DFT results

r²SCAN run on Zn₂Pt₂Sc (P2₁/m) finished: σ_abs/V for a small spherical nanoparticle in water at λ = 400–700 nm = 17 μm²/μm³, σ_abs/V for a small spherical nanoparticle in water at λ = 700–1350 nm = 5.3 μm²/μm³
r2SCAN+rVV10 run on C₁₂H₁₂AuClF₆N₃P (P1̄) finished: average atomic basin volume of fluorine from Bader analysis = 14.8 Å³
r²SCAN run on Ni₅EuP₃ (Cmcm) (remark: metallic, and in good metals electrons carry most of the heat) finished: K/μ = 2.11, longitudinal sound velocity vL = 5.95 km s⁻¹, transverse speed of sound = 3.20 km s⁻¹, Debye sound velocity vD = 3.58 km s⁻¹, θD = 451 K, κ_min = 1.2 W m-1 K-1
HSE run on tetragonal lead(II) titanate, interstitial oxygen finished: (0/2−) transition level above the valence band = 1.39 eV, (0/2−) transition level below the conduction band = 1.73 eV
r²SCAN run on Mn₂Li₆ON₂S (P1̄) finished: volumetric mass density = 2.72 g cm⁻³, energy relative to competing phases = 69 meV atom⁻¹, crystal binding energy relative to isolated atoms = 3.71 eV per atom, DOS at the Fermi level = 0.06 per eV per atom
r²SCAN run on Cu₄Ni₁₅Nb (P4/mmm) finished: E_f = -0.01 eV per atom
r²SCAN run on Sc₈CTe₃Se₃ (R3̄m) finished: number of electrons in occupied 5p states per Te atom = 4.7, barycentre of the filled part of the Te 5p band referenced to the Fermi energy = -4.07 eV, number of electrons in occupied 4p states per Se atom = 4.7, barycentre of the filled part of the Se 4p band referenced to the Fermi energy = -5.18 eV
r2SCAN+rVV10 run on Cu2MoSe4 (P-42m) finished: K/μ = 1.63, longitudinal sound velocity vL = 3.08 km s⁻¹, transverse speed of sound = 1.79 km s⁻¹, Debye sound velocity vD = 1.98 km s⁻¹, θD = 206 K, κ_min = 0.45 W m-1 K-1
r²SCAN run on amorphous W-Mo (20 at.% Mo, balance W) (remark: a learned potential made the glass; some cells are partly ordered; this method failed its lab check) finished: thermal conductivity at 100 K = 2.38 W m-1 K-1, thermal conductivity at 150 K = 3.39 W m-1 K-1, thermal conductivity at 200 K = 4.37 W m-1 K-1, thermal conductivity at 250 K = 5.36 W m-1 K-1, thermal conductivity at 400 K = 8.39 W m-1 K-1, thermal conductivity at 500 K = 10.5 W m-1 K-1
r²SCAN run on YSc2Hf (C2/m) finished: average atomic basin volume of yttrium from Bader analysis = 29.6 Å³, average atomic basin volume of scandium from Bader analysis = 18.1 Å³, average atomic basin volume of hafnium from Bader analysis = 39.7 Å³
HSE run on Sr4Hf3SnO12 (P-1), interstitial H finished: (+/−) transition level above the valence band = 4.25 eV, (+/−) transition level below the conduction band = 1.67 eV
r2SCAN+rVV10 run on TiNd₃Sb₅ (P6₃/mcm) finished: D(EF) with spin-orbit interaction = 0.35 per eV per atom
r2SCAN+rVV10 with HSE06 band edges run on beryllium oxide (112̄0)/rhombohedral germanium telluride (112̄0) heterojunction finished: VBO (BeO − GeTe) = -3.74 eV, CBO (BeO − GeTe) = 5.15 eV
r2SCAN+rVV10 run on BiBrTe/molybdenum disulfide bilayer finished: E_bind = 14.25 meV Å⁻², d_interlayer = 3.516 Å, interface dipole = -0.077 eV
r2SCAN+rVV10 with HSE06 band edges run on ordered Mg₀.₂Cd₀.₈S (I4̄), sulfur-site nitrogen, 8g (0.1, 0.81, 0.76) (remark: further charges may be stable) finished: number of unpaired electrons in the +2 charge state = 1, number of unpaired electrons in the 0 charge state = 1, number of unpaired electrons in the -1 charge state = 0.00
r²SCAN run on RhY₄SeS₂ (P2/m) finished: barycentre of the filled part of the S 3p band referenced to the Fermi energy = -5.04 eV
r2SCAN with HSE06 band edges run on Ba₂MgB₂O₆ (R3̄m), barium-site dysprosium finished: zero-phonon line for hole capture in charge state 0 = 4.59 eV, relaxation energy for hole capture in charge state 0 = 1.29 eV, average phonon energy for hole capture in charge state 0 = 54 meV, classical nonradiative hole-trapping barrier (defect charge 0 before capture) = 2.11 eV, free-to-bound emission peak (radiative hole capture, initial q = 0) = 3.30 eV, spectral width of the emission at room temperature (h⁺ capture, initial q = 0) = 0.70 eV
r²SCAN run on aluminium orthovanadate (Cmcm) finished: density of states effective mass for electrons = 9.3 m0, Nc at room temperature = 7.1e+20 cm^-3, spacing of the two lowest CBs = 0.00 eV, effective mass of holes = 2.1 m0, density-of-states mass md* for holes = 2.2 m0, effective density of states in the valence band at room temperature = 7.9e+19 cm^-3
HSE06+SOC run on zirconium(I) bromide (R3̄m), hole-type charge carriers finished: maximum PF/τ at room temperature = 6.9 ×10¹⁰ W/(m K² s), maximum PF/τ at 600 K = 9.2 ×10¹⁰ W/(m K² s), maximum PF/τ at 900 K = 9.5 ×10¹⁰ W/(m K² s)
r²SCAN run on Ni₄La₂Ge₃Sb (P4̄m2) finished: computed band gap = 0.00 eV
isotropic Eliashberg theory in r2SCAN run on barium monosilicide (Cmcm) finished: superconducting Tc within the isotropic approximation to Eliashberg theory = 0.0 K
r²SCAN run on Hf2ZrRu3 (P4/mmm) finished: D(EF) with spin-orbit interaction = 0.20 per eV per atom, spin-orbit-corrected cohesive energy E_coh = 6.81 eV per atom
r²SCAN run on SnZn₂GeN₄ (I4̄), (001) surface, outermost layer Zn (out of ZnSn), subsurface 2 N finished: WF = 4.87 eV
r²SCAN run on NiTiB (Cmcm) finished: electric field gradient Vzz at Ti = -0.75 ×10²¹ V/m², ηQ(Ti) = 0.43, size of the Ti NMR quadrupolar coupling CQ = 4.48 MHz, Ti NQR frequency ν_NQR (highest line) = 0.942 MHz, electric field gradient Vzz at Ni = -4.38 ×10²¹ V/m², ηQ(Ni) = 0.07
r²SCAN run on AuFeCaP (P4/nmm) finished: magnetization M = 0.00 μB per atom
r²SCAN run on FeZrH (Pmma) finished: E_f = -0.23 eV per atom
r2SCAN+D3(BJ)-ATM run on magnesium fluorotitanate (C2/m) finished: lowest zone-centre optic mode frequency (negative when imaginary) = -32.76 cm-1, mean high-frequency relative permittivity = 2.215, n∞ (orientational average) = 1.488
r2SCAN+rVV10 run on SrTl₃Cs₃I₈ (R3̄m) finished: number of electrons in occupied 5p states per Cs atom = 6.0, mean energy of the filled cesium 5p states measured from the valence band edge = -7.50 eV, number of electrons in occupied 6s states per Tl atom = 2.0, mean energy of the filled thallium 6s states measured from the valence band edge = -3.63 eV, number of electrons in occupied 6p states per Tl atom = 0.9, number of electrons in occupied 5p states per I atom = 5.6
GGA-PBEsol run on RuIn3 (P42/mnm), +2.4% biaxial strain in the (110) plane finished: lowest zone-centre optic mode frequency (negative when imaginary) = 44.44 cm-1, directionally averaged lattice thermal conductivity κL at room temperature = 3.310 W m-1 K-1, phonon thermal conductivity perpendicular to the c-axis at room temperature = 3.526 W m-1 K-1, κL along the c axis at room temperature = 2.877 W m-1 K-1, κl,avg (300 K, no isotope scattering) = 3.321 W m-1 K-1; vs experiment: unstrained RuIn3 (P42/mnm): thermal conductivity = 2 W/(m K) (polycrystal, 290 K, steady state); unstrained RuIn3 (P42/mnm): thermal conductivity = 5.5 W/(m K) (300 K, less the electrons' part, lattice part)
HSE06+SOC run on Bi₂Ca₂Sr₂Se (I4/mmm), hole-type charge carriers finished: thermoelectric power (TEP) at 900 K with doping of 1e+19 per cubic centimetre = 329 uV/K, thermoelectric power (TEP) at 900 K with doping of 1e+20 per cubic centimetre = 169 uV/K
r2SCAN+rVV10 run on gadolinium vanadate (100)/indium antimonide (110) interface finished: work of separation (WoS) = 0.62 J/m^2, shortest nearest-neighbour distance across the interface = 2.28 Å, interface dipole = -0.07 eV
DFT-LDA run on Mo2CrN (P63/mmc) finished: magnetization M = 0.00 μB per atom